Calculated properties

| Formula | Symmetry | System | Method | Calculated optical band gap [eV] | measured |
|---|---|---|---|---|---|
| antifluorite Na2Se | Fm-3m | on the r2SCAN+rVV10 structure | r²SCAN+rVV10 with independent particles and HSE06's gap, where absorption reaches 1 per μm | 3.06 | - |
| cadmium tin diphosphide chalcopyrite | - | based on the r²SCAN-rVV10 crystal structure | r²SCAN+rVV10 with independent particles and G0W0's gap, where absorption reaches 1 per μm | 1.29 | band gap = 1.17 eV |